Computed values

| Formula | Space group | experiment | Theory | Shear modulus [GPa] | Young's modulus [GPa] |
|---|---|---|---|---|---|
| Mg3Sb2 | C2/m | Mg3Sb2 (P-3m1): shear modulus 15.7 GPa (resonant ultrasound spectroscopy), Young's modulus 41 GPa (approximate value) | r²SCAN | 19 | 48 |